Simulation summary

Cu3IrIn8 (space group Pm-3m); optB88-vdW; average volume per atom 22 Å^3/atom
Sr2CuAl7 (space group P-4m2); DFT-r2SCAN; average volume per atom 21 Å^3/atom
Sc2MnNiGa4 (space group Amm2); DFT-r2SCAN; average volume per atom 16 Å^3/atom
RbKAuP (space group Ama2); DFT-PBEsol; average volume per atom 29 Å^3/atom
La2FePdGe4 (space group Amm2), spins alternating (100) planes; DFT-PBEsol; average volume per atom 20 Å^3/atom
zirconium sulfocarbide (Zr2CS) (space group R-3m); DFT-r2SCAN; average volume per atom 16 Å^3/atom; vs measured: Zr2CS (P63/mmc): volume = 15.12 Å³/atom (diffraction)
GeBiSbTe4 (space group Cm), biaxially strained by -3.6% in the (100) plane; rev-vdW-DF2; average volume per atom 31 Å^3/atom
VNiAl2 (space group P4/mmm); DFT-r2SCAN; average volume per atom 13 Å^3/atom
WFeCoSi (space group F-43m); optB88-vdW; average volume per atom 12 Å^3/atom
Y3Co3Zn (space group Cmcm); DFT-r2SCAN; average volume per atom 19 Å^3/atom
C9H10BF3N3P (space group P21); r2SCAN+rVV10; average volume per atom 10 Å^3/atom
VAu2 (space group Cmcm); DFT-PBEsol; average volume per atom 16 Å^3/atom; vs measured: volume = 15.93 Å³/atom (diffraction)